First-principles data

- SrTa2V2O11 (Cm), (001) surface, ending in half a plane of SrO2 over V and 2 O, from the bulk band edges: HSE06 surface EA 2.69 eV
- SnS2 (R-3m), (0001) surface, ending in S over Sn, from the bulk band edges: r2SCAN+rVV10 surface EA 5.28 eV; vs measured: SnS2 (P-3m1): surface electron affinity 4.24 eV
- ZrSSe (P2/m), sheet, 1 ML: HISS surface EA 5.17 eV
- CdS (R3m), (112̄0) face, thickness t = 10.3 Å: PBEsol surface EA 4.36 eV; vs measured: CdS (P63mc): surface electron affinity 4.8 eV (single crystal, photoemission)
- LiCaMgSiN₃ (C2/m), (112̄) face, outermost layer Li, subsurface MgSiN, from the bulk band edges: HSE06 surface EA -0.41 eV
- huntite-type HoAl₃(BO₃)₄, (011̄2) face, outermost layer O, subsurface AlBO (out of HoAlB₂O₂), O and O, from the bulk band edges: r2SCAN (remark: 4f levels left out) surface EA 1.45 eV
- Cu2ZnSiSe3S (Cm), (001) surface, ending in half a plane of Cu over SeS, from the bulk band edges: r2SCAN surface EA 3.75 eV
- SrCu(OH)₄·H₂O (P2/c), (100) face, outermost layer H, subsurface H and O, from the bulk band edges: r2SCAN surface EA 2.83 eV
- Ag₂CuAsS₄ (I4̄), (001) face, outermost layer Ag (out of AgCu), subsurface 2 S, from the bulk band edges: HSE06 surface EA 4.18 eV
- Sr₃ZnCoO₆ (C2/c), (001) face, outermost layer O, subsurface Co, from the bulk band edges: r2SCAN+U surface EA 4.59 eV
- CaAlTaO₅ (C2/c), (112̄) face, outermost layer O, subsurface O and CaAlO, from the bulk band edges: r2SCAN surface EA 3.48 eV
- CaIn₂HfO₆ (R3), (011̄2) face, outermost layer O, subsurface O and 2 In, from the bulk band edges: r2SCAN surface EA 3.34 eV
- Ca₅MgS₆ (C2/m), (010) face, thickness t = 11.8 Å: HSE12s surface EA 1.65 eV
- Cu₂MgSiTeSe₃ (Cm), (001) face, outermost layer half a layer of Cu, subsurface 2 Se, from the bulk band edges: HSE06 surface EA 3.50 eV
- V₂Te₉ (C2/c), (010) face, outermost layer 3 Te, subsurface 2 Te, from the bulk band edges: HSE06 surface EA 4.22 eV
- LaY₇O₁₂ (I2₁2₁2₁), (101) face, outermost layer O, subsurface YO, Y₂O₂, YO, O and Y, from the bulk band edges: r2SCAN surface EA 0.81 eV
- SrGe₂O₅ (C2/c), (011) face, outermost layer O, subsurface O, O and SrO, from the bulk band edges: HSE06 surface EA 2.90 eV
- AgPSe (Pnma), (100) face, thickness t = 18.4 Å: HISS+SOC (remark: doubtful) surface EA 4.53 eV
- BiScO3 (R3c), (11-20) surface, ending in O over O and O, from the bulk band edges: r2SCAN surface EA 3.01 eV
- SnVO(PO₄) (P1̄), (001) face, outermost layer SnO, subsurface O, from the bulk band edges: HSE06 surface EA 3.02 eV
- CaAg2S2 (P-3m1), (10-11) surface, 9.5 Å film: N12-SX surface EA 2.93 eV
- MgGa2O4 (P4122), (100) surface, ending in half a plane of Ga2O4 over MgGa3O4, from the bulk band edges: r2SCAN surface EA 4.15 eV
- InSbTe₂ (R3̄m), (101̄0) face, thickness t = 7.7 Å: HISS surface EA 4.03 eV
- MoSbOF₉ (P2₁/c), (102̄) face, outermost layer F, subsurface F, from the bulk band edges: HSE06 surface EA 5.77 eV
- Cu₃NbTe₃Se (R3m), (101̄1) face, outermost layer half a layer of Cu, subsurface Te, from the bulk band edges: r2SCAN+rVV10 surface EA 3.52 eV
- Cd₃BeSe₄ (P4̄3m), (110) face, outermost layer CdBeSe₂, subsurface Se, from the bulk band edges: HSE06 surface EA 4.29 eV
- MgHfAs₂ (R3m), (112̄0) face, thickness t = 5.7 Å: HSE06 surface EA 4.37 eV
- RbAuSe (Cmcm), (100) face, thickness t = 13.5 Å: HSE06 surface EA 2.28 eV
- Ba₄Ti₃O₁₀ (Fmm2), (120) face, outermost layer half a layer of O, subsurface BaO, Ti, half a layer of O, BaO, 2 O, Ti, half a layer of O and BaO, from the bulk band edges: HSE06 surface EA 2.12 eV
- CaGeSiO₅ (C2/c), (110) face, outermost layer O, subsurface Ca, from the bulk band edges: HSE06 surface EA 3.10 eV
- Ba₂Si (Pnma), (101) face, outermost layer Ba, subsurface BaSi, from the bulk band edges: r2SCAN surface EA 1.72 eV
- Ba₂SrMoO₆ (C2/m), (311̄) face, outermost layer O, subsurface O and O, from the bulk band edges: r2SCAN surface EA 3.15 eV